{"compound": "Y3Pt8Cu", "space_group": "R3m", "method": "r²SCAN", "ΔE_hull [meV/atom]": 48, "E_coh per atom [eV atom⁻¹]": 6.10, "density of states at the Fermi level [per eV per atom]": 0.53, "Sommerfeld parameter γ from the bare DOS at EF [mJ/(mol K²)]": 14.9, "D_calc [g/cm3]": 14.43, "formation energy with SOC [eV atom⁻¹]": -0.945}
{"compound": "BaRh2P2", "space_group": "I4/mmm", "method": "r²SCAN", "ΔE_hull [meV/atom]": 0.0, "E_coh per atom [eV atom⁻¹]": 5.04, "density of states at the Fermi level [per eV per atom]": 0.66, "Sommerfeld parameter γ from the bare DOS at EF [mJ/(mol K²)]": 7.75, "D_calc [g/cm3]": 6.78, "expt.": "Sommerfeld coefficient = 9.2 mJ/(mol K²) (from 0.5 to 1.0 K, by heat capacity, on single crystals)"}